Computed values

N-Nb2O5 [C2/m] by r2SCAN+rVV10 -> average volume per atom 14.0 A^3/atom; vs experimental value: Nb2O5 (C2/c): volume 11.91 Å³/atom (diffraction)
Mn3Ru2O10 [P4_2/mnm] by r2SCAN+U -> average volume per atom 10.0 A^3/atom
Ni3Cu2Zn2 [C2/m] by r2SCAN meta-GGA -> average volume per atom 11.4 A^3/atom
Li4Ba3Si8 [C2/m] by r2SCAN+rVV10 -> average volume per atom 21.4 A^3/atom
Ir3InB [Pm-3m] by r2SCAN meta-GGA -> average volume per atom 14.2 A^3/atom
Cr2B [I4/mcm] by DFT-LDA -> average volume per atom 8.9 A^3/atom; vs experimental value: volume 9.67 Å³/atom (diffraction)
Li4Fe3AlO8 [R-3m] by r2SCAN+U -> average volume per atom 8.9 A^3/atom
ordered Cd0.2Hg0.6Zn0.2S [R3m], under an applied pressure of 0.5 GPa by Stillinger-Weber (force field) -> average volume per atom 23.7 A^3/atom
ordered CsLiMg0.5Zn0.5S2 [C222] by PBEsol+D3(BJ) -> average volume per atom 22.0 A^3/atom
ordered Sr0.5Ca0.5AgP [P-3m1] by r2SCAN meta-GGA -> average volume per atom 22.1 A^3/atom
rock salt LiI by r2SCAN meta-GGA -> average volume per atom 26.9 A^3/atom; vs experimental value: volume 27.00 Å³/atom (diffraction)
MoNiP2 [P6_3/mmc] by r2SCAN meta-GGA -> average volume per atom 13.4 A^3/atom
W5RhIr6 [Immm] by r2SCAN meta-GGA -> average volume per atom 14.7 A^3/atom
Y5RhPd2 [Pbam] by r2SCAN meta-GGA -> average volume per atom 24.9 A^3/atom
W3ZrS6Te2 [Imm2], -2% [001] uniaxial strain by rVV10 -> average volume per atom 21.4 A^3/atom
rock salt CdSe by optB88-vdW -> average volume per atom 23.6 A^3/atom; vs experimental value: CdSe (P63mc): volume 28.05 Å³/atom (diffraction)